Simulation summary

Calculations on LaCoO3 [R3m] with r2SCAN+U yield a volume of 14.2 Å³/atom. Measurements on LaCoO3 (Pm-3m) find a volume of 11.15 Å³/atom (diffraction).
With r2SCAN meta-GGA, we obtain for CaNiSn [Pnma] a net magnetization of 0.00 μB per atom.
With r2SCAN meta-GGA, we obtain for Co2V3O10 [C2/m] a computed electronic band gap of 0.00 eV.
With r2SCAN meta-GGA, we obtain for Bi2Si6O15 [P6_3/m] a D_calc of 4.28 g/cm³, a decomposition energy (negative if stable) of 25 meV/atom and a cohesion energy of 5.92 eV/atom.
Calculations on LuZn12 [I4/mmm] with r2SCAN meta-GGA yield a net magnetization of 0.00 μB per atom.
Calculations on c-boron nitride (+1% equibiaxial strain in (110)) with GFN1-xTB (tight binding) yield a volume of 6.0 Å³/atom. Experiment gives unstrained BN (F-43m) a volume of 5.91 Å³/atom (diffraction).
Calculations on ordered Ba0.5Ca0.5HfO3 [Pmm2] (using the BaCaTi2O6 cell parameters) with GGA-PBEsol yield a nearest-neighbor distance averaged over all atoms of 2.070 Å and an average Hf-site bond length (6 nearest neighbors) of 1.971 Å.
With r2SCAN+U, we obtain for LiNi2CrO4 [P2/m] (remark: the magnetic order is undecided) a net magnetization of 0.88 μB per atom.